Al3C (R-3m), no spin by DFT (r2SCAN) => volume 15.5 Å³/atom
orthorhombic ZrSnTe₄ (No. 36) by DFT (r2SCAN) => volume 33.7 Å³/atom
monoclinic Pb₂SnZnSe₄ (No. 6) by DFT (PBEsol) => volume 31.2 Å³/atom
rhombohedral Te₃As₄ (No. 166), under uniaxial strain of -3% in the [0001] direction by rev-vdW-DF2 => volume 25.7 Å³/atom
tetragonal CsW₂O₆ (No. 141) by r²SCAN+U => volume 15.3 Å³/atom
NaCl-type strontium oxide, under uniaxial strain of +1% in the [110] direction by DFT (r2SCAN) => volume 17.4 Å³/atom; vs observed: unstrained SrO (Fm-3m): volume = 14.99 Å³/atom (diffraction)
cubic LaPtSb (No. 216) by PET-OMat-S (machine-learned potential) => volume 26.9 Å³/atom
TiIrGe (P-6m2) by DFT (r2SCAN) => volume 15.0 Å³/atom
tetragonal zinc selenide (ZnSe) (No. 136) by DFT (LDA) => volume 22.6 Å³/atom; vs observed: ZnSe (F-43m): volume = 22.55 Å³/atom (diffraction)
tetragonal TaCoNi₂ (No. 123) by r²SCAN+rVV10 => volume 11.8 Å³/atom
orthorhombic Ga₂Al₂PAs₃ (No. 25) by DFT (r2SCAN) => volume 22.2 Å³/atom
Sc3CoCu (Fmmm) by DFT (r2SCAN) => volume 17.9 Å³/atom